Computed values

With DFT (r2SCAN), we obtain for La3 Pd1 (space group Cmcm) a plasma frequency of 2.75 eV, a rms Fermi velocity of 2.72 ×10⁵ m/s, a resistivity times mean free path of 19.2 ×10⁻¹⁶ Ω m², a lowest plasma frequency of 2.55 eV, a highest plasma frequency of 2.88 eV and a resistivity times mean free path along best axis of 17.5 ×10⁻¹⁶ Ω m².

With r2SCAN+rVV10, we obtain for Br6 Cd1 Sn2 (space group R-3m) an energy above hull of 48 meV/atom, a cohesive energy of 2.76 eV/atom, a density of 4.80 g/cm³ and a formation energy with spin-orbit coupling of -0.847 eV/atom.

With PET-MAD-S 1.6 (machine-learned potential), we obtain for C4 Hf1 Ta1 V2 (space group C2/m) (under uniaxial strain of +3% in the [100] direction) an energy relative to the unstrained cell of 8.983 meV/atom and a uniaxial stress, positive in tension of 9.291 GPa.

Calculations on B3N2P (space group Fmm2) (at 3 GPa) with PBE0 yield a theoretical band gap of 1.57 eV.

With DFT (r2SCAN), we obtain for the (130) surface of As1 S1 Sc1 (space group Cmcm) a surface energy of 0.58 J/m².

With DFT (r2SCAN), we obtain for La2MnFeO6 (space group P-1) a mean spins with what they induce (Mn) of 3.14 μB and a mean spins with what they induce (Fe) of 3.84 μB.

With PET-OMat-S (machine-learned potential), we obtain for Fe3 Rh1 Ta4 (space group P4/mmm) a shear modulus (Hill average) of 51.70 GPa, a Young's modulus (Hill average) of 143.4 GPa, an elastic constant C11 of 280.9 GPa, an elastic constant C12 of 157.6 GPa, an elastic constant C13 of 187.7 GPa and an elastic constant C33 of 273.0 GPa.

Calculations on Br1 Te3 (space group P-1) with r2SCAN+rVV10 yield a volume of 36.9 Å³ per atom.

With r2SCAN+rVV10, we obtain for CaMnTe2 (space group P-3m1) a net magnetic moment of 0.00 μB per atom.

Calculations on N5 Sc1 Y4 (space group C2/m) with r2SCAN+rVV10 yield a theoretical least direct gap of 0.96 eV.

Calculations on Cu1 Mg3 Rh3 Zn2 (space group P-62m) with DFT (r2SCAN) yield a reflectance (450 nm) of 48 %, a reflectance (550 nm) of 53 %, a reflectance (633 nm) of 55 % and a reflectance (650 nm) of 56 %.

With PBEsol+D3, we obtain for ordered HgS0.25Se0.25Te0.5 (space group P-42m) a formation energy of -0.16 eV per atom.

Calculations on In6 Mg1 Sc5 (space group Immm) with DFT (r2SCAN) yield a field gradient Vzz (Mg) of -0.71 ×10²¹ V/m², a field gradient's asymmetry (Mg) of 0.86, a quadrupole coupling size (Mg) of 3.43 MHz and a highest NQR line (Mg) of 0.929 MHz.

Calculations on Al1 B1 N2 (space group Cm) (at a pressure of 4.5 GPa) with DFT (LDA) yield a theoretical band gap of 2.86 eV.

With hybrid DFT (HSE06), we obtain for Ga1 Mg1 O4 Tl1 (space group R3m) a theoretical band gap of 2.39 eV.

Calculations on CdGaSbS (space group Pmn21) (temperature: 300) with DFT (r2SCAN) yield a lattice thermal conductivity along c at 300 K by the Boltzmann equation in r2SCAN of 8.77 W/(m K).

Calculations on Cs1 Hg1 Np1 Te3 (space group Cmcm) with r2SCAN+rVV10 yield a sizes of spin moments (with spin-orbit coupling, Np) of 3.72 μB and a net spin moment (with spin-orbit coupling) of 3.88 μB per formula unit.

Calculations on Hg0.1875Mg0.8125S/In0.4375Al0.5625P on Ge(110) with HSE06 + spin-orbit coupling yield a hole barrier from the first layer into the second of -1.19 eV, a theoretical first layer's gap of 3.20 eV and a theoretical second layer's gap of 2.20 eV.

With r2SCAN+U, we obtain for Ni5O6 (space group C2/m) (at 300 K) a median free path (heat carriers) of 49 nm, a median speed (heat carriers) of 3.6 km/s and a median lifetime (heat carriers) of 12 ps.

Calculations on SrIn2O4 (space group Pnma) (+1.2% uniaxial strain along [001]) with DFT-PBEsol (remark: without LO-TO splitting) yield a highest zone-center phonon frequency of 573 cm⁻¹.

Calculations on Ge2 Ni4 Si2 Zr3 (space group Immm) ((010) plane strained biaxially by +3%) with DFT-PBEsol yield a volume of 14.8 Å³ per atom.

Calculations on Cs2 Cu1 K1 P2 Rb2 (space group R-3m) with MACE-MPA-0 (machine-learned potential) yield a formation energy of -0.19 eV per atom.

Calculations on L12 TiCo3 ((110) plane strained biaxially by -1.2%) with LAK (remark: doubtful) yield a density of states within about 0.2 eV of the Fermi level of 0.711 states/eV per atom, a mean Fermi velocity of 2.950 10⁵ m/s, a spin polarisation near the Fermi level of -92.16 % and a largest spin moment on one atom of 1.427 μB.

Calculations on As3 La1 Si1 (space group Pbca) with DFT (r2SCAN) yield a states at the Fermi level of 0.25 per eV per atom.

With MS-PBEl, we obtain for NbRuPd (space group P63/mmc) a volume of 15.3 Å³ per atom.

Calculations on CoB (cobalt monoboride) (space group Pnma) with hybrid DFT (HSE06) yield a volume of 7.4 Å³ per atom. In the lab, it shows a volume of 7.86 Å³/atom (diffraction).

Calculations on Pt1 S1 Y2 (space group R-3m) with DFT (r2SCAN) yield a formation energy of -1.73 eV per atom.

Calculations on Co3 Mg1 Ni1 O8 (space group R-3m) (temp. 300 K) with r2SCAN+U yield a frequency below which heat is carried (50%) of 93 cm-1 and a frequency below which heat is carried (90%) of 240 cm-1.

Calculations on Al2 Ga1 Zn9 (space group P4/mmm) with DFT (r2SCAN) yield an electrons per atom (filled shells, Zn 3d) of 10, a band centre from the Fermi level (filled shells, Zn 3d) of -7.92 eV, an electrons per atom (filled shells, Ga 4s) of 1.7, a band centre from the Fermi level (filled shells, Ga 4s) of -6.54 eV, an electrons per atom (filled shells, Ga 4p) of 3.3 and a band centre from the Fermi level (filled shells, Ga 4p) of -4.05 eV.

Calculations on BaLa2O4 (space group Fd-3m) with DFT (r2SCAN) yield an energy above hull of 22 meV/atom, a cohesive energy of 6.45 eV/atom and a density of 5.51 g/cm³.

With r2SCAN + spin-orbit coupling, we obtain for Al2 Bi1 S4 (space group P4/nnc) a undoped conductivity over relaxation time (900 K) of 2.7e-05 ×10¹⁸ per Ω m s.

Calculations on Ag1 Ni4 Sc1 (space group F-43m) with DFT (r2SCAN) yield a bulk modulus of 166 GPa.